DFT results

Crystal, Symmetry, System, Functional, Remark, Result, experiment
ZrGe₀.₂₅Si₀.₇₅O₄, I4₁/a, configurationally random alloy, r²SCAN, -, mean nearest neighbour distances (Ge–O) 1.76 Å; mean nearest neighbour distances (Si–O) 1.65 Å, -
I4/m Nb5Se4(110) on C2/m AlWO4(20-1), -, -, r²SCAN+rVV10, this method failed a lab check: work of separation, work of separation 0.857 J/m², -
GaAsO3, Cm, -, r²SCAN, signs depend on the cell's orientation, Pockels coefficient (r33) 3.32 pm/V; Pockels coefficient (r11) -3.21 pm/V; Pockels coefficient (r21) -1.78 pm/V; Pockels coefficient (r62) -1.75 pm/V; Pockels coefficient (r53) -0.73 pm/V; Pockels coefficient (r23) 0.69 pm/V, -
R-3m RbLaS2(10-14) on Fm-3m LiH(100), -, -, r²SCAN+rVV10 with HSE06 band edges, -, valence offset (film less substrate) -0.418 eV; conduction offset (film less substrate) -0.954 eV, -
Al₈Fe₃Mg₉O₄₈Si₁₂, P1, -, r²SCAN+U, -, "electrons per atom (filled shells, O 2p) 5.2; band centre from the valence band top (filled shells, O 2p) -4.23 eV", -
film of In₄Se₃ (010) on Ge (100), -, -, r²SCAN+rVV10, -, work of separation 0.825 J/m²; shortest distance across 2.55 Å; interface dipole -0.0345 eV, -
As₃Ir₄La₂Mn, P-4m2, -, r²SCAN, -, net magnetic moment 0.00 μB per atom, -
Mg2RhPd2Zn5, P4/mbm, -, r²SCAN, -, absorption of a small sphere in water (400 to 700 nm) 18 μm²/μm³; absorption of a small sphere in water (700 to 1350 nm) 7.1 μm²/μm³, -
TaO2F, Imma, -, HSE, -, calculated least direct gap 4.09 eV; calculated band gap with spin-orbit coupling 3.97 eV; calculated least direct gap with spin-orbit coupling 3.97 eV, "TaO2F (Pm-3m): optical gap = 4.1 eV (powder, diffuse reflectance); TaO2F (perovskite-type with empty A site, Pm-3m): band gap = 4.1 eV (powder, diffuse reflectance)"
Ag₂HgS₂Se₂Sn, Fmm2, -, LDA, doubtful, extinction coefficient at 589 nm 0.998, -
CuHo₃S₇Si, P6₃, at 600 K, r²SCAN, -, cubic forces at classical thermal displacements percent of harmonic 23; four phonon percent of heat carrying phonons scattering 14; tunnelling percent of conductivity 23, -
PtRuW₂, I4/mmm, -, SevenNet-l3i5 (machine-learned potential), without LO-TO splitting, highest zone-center phonon frequency 190 cm⁻¹, -
yttrium orthovanadate, I4₁/amd, -, r²SCAN, -, formation energy -3.34 eV per atom, -
L12 Fe₃Ga, -, -, r²SCAN+SOC, -, "density of states within about 0.4 eV of the Fermi level 0.462 states/eV per atom; largest spin moment on one atom 2.553 μB; largest orbital moment on one atom, in size 0.048 μB", Fe3Ga (Fm-3m): ordered moment = 1.7 μB (for Fe)
In3AsP2, Cc, "C on P's site, site 4a at 0.38 0.42 0.13, in the growth that favours it most", r²SCAN+rVV10 with HSE06 band edges, -, formation energy with Fermi level at valence band top (charge 0) 2.87 eV; formation energy with Fermi level at valence band top (charge -1) 2.89 eV, -
γ′-Co₃Ta, -, -, r²SCAN, -, nearest neighbours (Ta–Co) 2.56 Å, -